Calculated properties

compound; symmetry; system; theory; result; measured
NiMgCa; P-62m; -; r2SCAN; "electrons per atom (filled shells, Ni 3d) 9.2; band centre from the Fermi level (filled shells, Ni 3d) -1.30 eV"; -
C18H10Cl2O2S2; P-1; -; r²SCAN+D3(BJ); "lattice constant a 3.826 Å; lattice constant b 8.759 Å; lattice constant c 11.20 Å; density 1.750 g/cm³; mean distance to the nearest neighbour 1.266 Å"; a = 3.861, b = 8.825, c = 11.232 Å (single crystal, 130 K, single-crystal X-ray diffraction, on the paper's own axes)
AgCs2Br3Cl; Amm2; -; r²SCAN+rVV10; "electron density of states mass 9.7 m_e; effective density of conduction states at 300 K 7.5e+20 per cm³; distance to the next conduction band of its spin 2.79 eV; hole mass 4.3 m_e; hole density of states mass 8.8 m_e; effective density of valence states at 300 K 6.6e+20 per cm³"; -
SnPt2Sb3; Pm; 121Sb Mössbauer resonance; r2SCAN; mean isomer shift against InSb -0.28 mm/s; -